{"formula": "Sc7Zr3Si6", "sg": "#189", "xc": "PET-MAD, harmonic, on a structure that the potential relaxed and DFT didn't", "upper edge divided by lower edge of the lowest-frequency gap in the phonon spectrum computed with a machine-learning force field (1 without a gap)": 1, "MLIP zero-point energy E_ZPE [meV per atom]": 38.6, "S_vib (298 K, MLIP) [J/(mol K)]": 443}
{"formula": "Au2HfCl4F2", "sg": "#69", "xc": "a learned potential, harmonic, on a structure that the potential relaxed and DFT didn't", "upper edge divided by lower edge of the lowest-frequency gap in the phonon spectrum computed with a machine-learning force field (1 without a gap)": 1.05, "MLIP zero-point energy E_ZPE [meV per atom]": 33.9, "S_vib (298 K, MLIP) [J/(mol K)]": 345.6}
{"formula": "CuNiO2", "sg": "#152", "xc": "a learned potential, harmonic, on a structure that the potential relaxed and DFT didn't", "upper edge divided by lower edge of the lowest-frequency gap in the phonon spectrum computed with a machine-learning force field (1 without a gap)": 1.03, "MLIP zero-point energy E_ZPE [meV per atom]": 60.1, "S_vib (298 K, MLIP) [J/(mol K)]": 77.6}
{"formula": "Sr2NdZn5", "sg": "Cmcm", "xc": "a learned potential, harmonic, on a structure that the potential relaxed and DFT didn't", "upper edge divided by lower edge of the lowest-frequency gap in the phonon spectrum computed with a machine-learning force field (1 without a gap)": 1, "MLIP zero-point energy E_ZPE [meV per atom]": 19.2, "S_vib (298 K, MLIP) [J/(mol K)]": 356.8}
{"formula": "Sc3Mg2In", "sg": "#164", "case": "element: Mg", "xc": "a learned potential, harmonic, on a structure that the potential relaxed and DFT didn't", "upper edge divided by lower edge of the lowest-frequency gap in the phonon spectrum computed with a machine-learning force field (1 without a gap)": 1.14, "MLIP zero-point energy E_ZPE [meV per atom]": 32.3, "S_vib (298 K, MLIP) [J/(mol K)]": 195.6, "Mg phonon band center (MLIP) [1/cm]": 221, "1D u_rms (Mg, 298 K, ML potential) [Å]": 0.105}
{"formula": "ZrCl", "sg": "#164", "xc": "PET-MAD, harmonic (on a structure that the potential relaxed and DFT didn't)", "upper edge divided by lower edge of the lowest-frequency gap in the phonon spectrum computed with a machine-learning force field (1 without a gap)": 1.08, "MLIP zero-point energy E_ZPE [meV per atom]": 32.9, "S_vib (298 K, MLIP) [J/(mol K)]": 64.0, "lattice specific heat C_v at 298 K (harmonic phonons, ML potential) [J/(mol K)]": 46.6}
{"formula": "tetragonal SrMoO4", "case": "element: Mo", "xc": "PET-OMat, harmonic, on a structure that the potential relaxed and DFT didn't", "upper edge divided by lower edge of the lowest-frequency gap in the phonon spectrum computed with a machine-learning force field (1 without a gap)": 1.11, "MLIP zero-point energy E_ZPE [meV per atom]": 61.6, "S_vib (298 K, MLIP) [J/(mol K)]": 144.6, "Mo phonon band center (MLIP) [1/cm]": 269, "force constant averaged over Mo atoms (ML potential) [N/m]": 810, "1D u_rms (Mo, 0 K, ML potential) [Å]": 0.0374, "expt.": "standard entropy = 136.6 J/(mol K) (298.15 K, low-temperature calorimetry)"}
{"formula": "Cs2Se", "sg": "#129", "xc": "a learned potential, harmonic, on a structure that the potential relaxed and DFT didn't", "upper edge divided by lower edge of the lowest-frequency gap in the phonon spectrum computed with a machine-learning force field (1 without a gap)": 1, "MLIP zero-point energy E_ZPE [meV per atom]": 12.2, "S_vib (298 K, MLIP) [J/(mol K)]": 171.3}
{"formula": "LaPt2Au3", "sg": "#191", "case": "element: La", "xc": "PET-MAD, harmonic (on a structure that the potential relaxed and DFT didn't)", "upper edge divided by lower edge of the lowest-frequency gap in the phonon spectrum computed with a machine-learning force field (1 without a gap)": 1, "MLIP zero-point energy E_ZPE [meV per atom]": 17.2, "S_vib (298 K, MLIP) [J/(mol K)]": 292.8, "lattice specific heat C_v at 298 K (harmonic phonons, ML potential) [J/(mol K)]": 146.4, "La phonon band center (MLIP) [1/cm]": 73, "1D u_rms (La, 298 K, ML potential) [Å]": 0.111}
{"formula": "Li2BeF4", "sg": "#63", "xc": "a learned potential, harmonic, on a structure that the potential relaxed and DFT didn't", "upper edge divided by lower edge of the lowest-frequency gap in the phonon spectrum computed with a machine-learning force field (1 without a gap)": 1.13, "MLIP zero-point energy E_ZPE [meV per atom]": 72.3, "S_vib (298 K, MLIP) [J/(mol K)]": 123.9, "expt.": "Li2BeF4 (R-3): standard entropy = 130.6 J/(mol K) (298 K)"}
{"formula": "PuMnH8", "sg": "#126", "xc": "PET-OMat, harmonic (on a structure that the potential relaxed and DFT didn't)", "upper edge divided by lower edge of the lowest-frequency gap in the phonon spectrum computed with a machine-learning force field (1 without a gap)": 1.48, "MLIP zero-point energy E_ZPE [meV per atom]": 166.3, "S_vib (298 K, MLIP) [J/(mol K)]": 114, "lattice specific heat C_v at 298 K (harmonic phonons, ML potential) [J/(mol K)]": 106}
{"formula": "GeBr5Cl", "sg": "P1", "case": "element: Cl", "xc": "PET-MAD, harmonic (on a structure that the potential relaxed and DFT didn't)", "upper edge divided by lower edge of the lowest-frequency gap in the phonon spectrum computed with a machine-learning force field (1 without a gap)": 1.17, "MLIP zero-point energy E_ZPE [meV per atom]": 22.0, "S_vib (298 K, MLIP) [J/(mol K)]": 359.1, "lattice specific heat C_v at 298 K (harmonic phonons, ML potential) [J/(mol K)]": 166.6, "Cl phonon band center (MLIP) [1/cm]": 141}
{"formula": "Na3PO4", "sg": "#11", "xc": "a learned potential, harmonic, on a structure that the potential relaxed and DFT didn't", "upper edge divided by lower edge of the lowest-frequency gap in the phonon spectrum computed with a machine-learning force field (1 without a gap)": 1.26, "MLIP zero-point energy E_ZPE [meV per atom]": 74.6, "S_vib (298 K, MLIP) [J/(mol K)]": 168.0, "expt.": "Na3PO4 (tetragonal, P-421c): standard entropy = 173.8 J/(mol K) (298 K)"}
{"formula": "CeCdF6", "sg": "P21/m", "xc": "PET-OMat, harmonic (on a structure that the potential relaxed and DFT didn't)", "upper edge divided by lower edge of the lowest-frequency gap in the phonon spectrum computed with a machine-learning force field (1 without a gap)": 1, "MLIP zero-point energy E_ZPE [meV per atom]": 40.0, "S_vib (298 K, MLIP) [J/(mol K)]": 236.0, "lattice specific heat C_v at 298 K (harmonic phonons, ML potential) [J/(mol K)]": 179.2}
{"formula": "Zr3Pt3Sb4", "sg": "I-43d", "case": "element: Sb", "xc": "a learned potential, harmonic, on a structure that the potential relaxed and DFT didn't", "upper edge divided by lower edge of the lowest-frequency gap in the phonon spectrum computed with a machine-learning force field (1 without a gap)": 1.13, "MLIP zero-point energy E_ZPE [meV per atom]": 25.9, "S_vib (298 K, MLIP) [J/(mol K)]": 373, "Sb phonon band center (MLIP) [1/cm]": 148, "1D u_rms (Sb, 298 K, ML potential) [Å]": 0.071}
{"formula": "Na3Li4Zn3Cl13", "sg": "#173", "xc": "a learned potential, harmonic, on a structure that the potential relaxed and DFT didn't", "upper edge divided by lower edge of the lowest-frequency gap in the phonon spectrum computed with a machine-learning force field (1 without a gap)": 1.05, "MLIP zero-point energy E_ZPE [meV per atom]": 34.1, "S_vib (298 K, MLIP) [J/(mol K)]": 791}